Simulation summary

According to r²SCAN, Fe6CuInN2 (Fm-3m) (remark: the magnetic order is undecided) has a net magnetization of 1.44 μB per atom.
At the PBEsol level, In2GaAl2N5 (I-4m2) shows a ΔHf of -0.64 eV atom⁻¹.
At the LDA level, Ba2YNbO6 (Fm-3m) (+0.5% uniaxial strain along [111]) shows a calculated band gap of 3.00 eV. Experiment gives unstrained Ba2YNbO6 (Fm-3m) a band gap of 3.8 eV (powder, diffuse reflectance).
According to SG4, Zr8V (I4/mmm) has a calculated band gap of 0.00 eV.
According to HSE03, Fr2AgGaF6 (Fm-3m) (-0.75% biaxial strain in the (111) plane) has a lowest optical phonon frequency at Γ (imaginary shown as negative) of 56.74 cm-1.
According to HSE06, GeCu2O4 (C2/c) (-1.2% uniaxial strain along [100]) has an a of 7.821 Å, a cell parameter along the b axis of 7.822 Å, a c-axis lattice parameter of 10.07 Å, a mass density of 5.688 g/cm³, a mean nearest-neighbor separation of 1.811 Å and a smallest first-neighbour distance of copper of 1.930 Å.
According to r²SCAN+U, Rb2BiCo3F12 (C2/m) has a net magnetization of 0.11 μB per atom.
At the r²SCAN+rVV10 level, KNaTeCl6 (P312) shows a barycentre of the filled part of the Cl 3p band referenced to the valence band edge Ev of -1.77 eV.
According to r²SCAN with HSE06's shift, germanium-tellurium-selenium glass (43 at.% Ge, 33 at.% Te and 24 at.% Se) (remark: a learned potential made the glass) has an index of refraction (n) for 1550 nm light of 3.946.
At the r²SCAN+rVV10 level, the Mo2N(001) (I41/amd)/PbSe(100) (Fm-3m) interface shows a d_min (film–substrate) of 2.68 Å.
At the PBEsol level, Au2SnS2Se (Cmc21) shows a S-wave velocity of the polycrystalline material of 0.985 km/s and a Debye temperature ΘD from the average sound velocity of 111.1 K.
At the PET-OMat-S (machine-learned potential) level, TiWSi (P4/nmm) shows a lowest optical phonon frequency at Γ (imaginary shown as negative) of 131.0 cm-1.
According to r²SCAN, BaCu2CoSe4 (Ama2) has a plasma energy of 1.67 eV, an RMS Fermi velocity of 2.12 ×10⁵ m/s, a resistivity–mean free path product (ρλ) of 40.4 ×10⁻¹⁶ Ω m², a smallest principal plasma frequency of 1.60 eV, a highest plasma frequency ωp in any direction of 1.78 eV and a ρλ product along the best axis of 38.1 ×10⁻¹⁶ Ω m².
At the HSE06 level, Al on Hf's site next to Sr on Hf's site in HfO2 (Pca21) (remark: the host may rearrange around Al_Hf–Sr_Hf(+3); shallow levels aren't counted) shows a maximum stable charge of 3 e.
At the SOGGA level, Zr3MoW (Cmcm) shows a DOS within ~0.4 eV of EF of 1.419 states/eV per atom.
At the r²SCAN+rVV10 level, KSc3Te4 (P-3m1) shows an average volume per atom of 28.8 Å^3/atom.